Simulation summary

When KZn4(BO3)3 in P2/c is calculated with PBEsol, the average volume per atom is 12.7 Å3/atom. Measurements on it find a volume of 12.70 Å³/atom (diffraction).
We ran r2SCAN on Pd2ScLa2 in P4/mbm, no. 127 and found that its number of electrons in occupied 5d states per La atom is 2.3, its La 5d-band center vs. E_F (occupied states) is -1.98 eV, its number of electrons in occupied 4f states per La atom is 0.2, its La 4f-band center vs. E_F (occupied states) is -1.97 eV, its number of electrons in occupied 3d states per Sc atom is 1.6 and its Sc 3d-band center vs. E_F (occupied states) is -1.17 eV.
We ran HISS on Al3InSb2As2 in Amm2, no. 38 and found that its lowest zone-center optical phonon frequency (negative if imaginary) is 47.48 cm-1.
When Ag2SiS3 in Cc, no. 9 is calculated with r2SCAN, the r2SCAN high-frequency relative permittivity is 6.44.
When Li2NiIn in F-43m is calculated with PBEsol, the bulk modulus K is 64 GPa.
When Pt8Pd2Ru in C2/m, no. 12 is calculated with r2SCAN, the shear modulus G is 76.7 GPa, the elastic modulus is 208 GPa, the negative ratio of transverse to axial strain is 0.35, the crystallographic density D_x is 18.7 g/cm³, the bulk modulus B is 237 GPa and the A^U is 0.49.
We ran r2SCAN on rock-salt yttrium monoselenide in Fm-3m, no. 225 and found that its shear modulus G is 35.2 GPa, its elastic modulus is 92.7 GPa, its negative ratio of transverse to axial strain is 0.32, its crystallographic density D_x is 5.84 g/cm³, its bulk modulus B is 84.7 GPa and its A^U is 4.6. As measured, it has a bulk modulus of 82 GPa.
When Ca2MgAl2Si3O12 in P-1 is calculated with r2SCAN, the average volume of calcium atoms by Bader partitioning is 11.4 Å3, the average volume of magnesium atoms by Bader partitioning is 4.5 Å3, the average volume of aluminum atoms by Bader partitioning is 3.4 Å3, the average volume of silicon atoms by Bader partitioning is 2.8 Å3 and the average volume of oxygen atoms by Bader partitioning is 14.4 Å3.
We ran LDA on Zr4NO in Pmmm (remark: doubtful: it includes the strain energy of another functional's geometry) and found that its energy difference ΔE with respect to the I41md ordered configuration is 2.497 meV/atom.
We ran r2SCAN on RhNb2Te4 in C2/m, no. 12 and found that its Rh 4d projected DOS at the Fermi level (states/eV per Rh atom) is 0.74, its Nb 4d projected DOS at the Fermi level (states/eV per Nb atom) is 0.73, its Te 5s projected DOS at the Fermi level (states/eV per Te atom) is 0.030 and its Te 5p projected DOS at the Fermi level (states/eV per Te atom) is 0.18.
We ran r²SCAN with HSE06 band edges on Ca on Ba's site in Ba2Ca(BO3)2 in C2/m and found that its ZPL of the conduction-band-to-defect transition (initial charge state +1) is 4.94 eV, its lattice relaxation energy for electron capture by the +1 charge state is 1.22 eV, its mean phonon energy ħω for electron capture at q = +1 is 78 meV, its lower bound on the Huang–Rhys factor S for electron capture in charge state +1 is 15.6, its classical nonradiative multiphonon (NMP) barrier for electron capture in charge state +1 is 2.82 eV and its emission peak energy for radiative electron capture in charge state +1 is 3.72 eV.
We ran r2SCAN on Ca3Rh(CN)3 in P63/m and found that its stiffness coefficient c11 is 111 GPa, its stiffness coefficient c12 is 74.5 GPa, its stiffness coefficient c13 is 32.5 GPa, its stiffness coefficient c33 is 135 GPa and its stiffness coefficient c44 is 22.5 GPa.
We ran r²SCAN+rVV10 on C2H4Li2N2O6S in P21/c and found that its bulk modulus K is 40 GPa.
When Ba3Mg7Pt4 in C2/m is calculated with r2SCAN, the (ρλ)_max (worst transport axis) is 34.5 ×10⁻¹⁶ Ω m².
We ran r2SCAN on Ga4Cu3MgCa2 in P-4m2, no. 115 and found that its bulk modulus K is 69 GPa.
We ran r²SCAN+U on RaNi3V2O10H2 in R-3m, no. 166 (remark: Some of its fitted couplings may be false, so none of these values can be relied on) and found that its Weiss constant θ is -5.3 K.